{"compound": "interface of CdS₁₋ₓSeₓ (x = 0.125) with HgₓCd₁₋ₓS (x = 0.5625) on a (001) InP substrate", "method": "HSE06 + spin-orbit coupling", "electron barrier from the first layer into the second [eV]": -0.645, "hole barrier from the first layer into the second [eV]": -0.279, "theoretical first layer's gap [eV]": 1.969, "theoretical second layer's gap [eV]": 1.044}
{"compound": "AsRhTe", "space_group": "Pca2₁, No. 29", "method": "DFT-r2SCAN", "hole mass (along b) [m_e]": 0.28, "hole mass (along a) [m_e]": 0.29, "hole mass (along c) [m_e]": 0.47}
{"compound": "GeK₂O₆Po", "space_group": "R3, No. 146", "method": "DFT-r2SCAN", "energy above hull [meV/atom]": 42, "cohesive energy [eV/atom]": 3.93, "density [g/cm³]": 5.01, "formation energy with spin-orbit coupling [eV/atom]": -1.377}
{"compound": "InAlP2", "space_group": "Pmn21", "method": "RS-DDH", "theoretical band gap [eV]": 2.25, "expt.": "In0.5Al0.5P (zincblende random alloy, F-43m): smallest direct gap = 2.6 eV (film, low-temperature optical absorption)"}
{"compound": "Al₂B₈TaV", "space_group": "Pmma, No. 51", "method": "DFT-r2SCAN", "volume [Å³ per atom]": 8.5}
{"compound": "Fe₄SeTe₃", "space_group": "C2, No. 5", "method": "r2SCAN+rVV10", "net moment [μB per atom]": 0.00}
{"compound": "LiNbO3-type zinc metatitanate", "system": "titanium monovacancy (V_Ti), in the growth regime where the defect forms most readily", "method": "r2SCAN with HSE06 band edges", "formation energy with Fermi level at valence band top (charge -4) [eV]": 12.00}
{"compound": "ZrI₂ (zirconium diiodide)", "space_group": "P6₃/mmc, No. 194", "system": "carriers: holes", "method": "a thermal average over PBEsol's bands (fitted to HSE06's, with spin-orbit coupling)", "holes' conductivity mass on HSE06's bands [mₑ]": 0.469}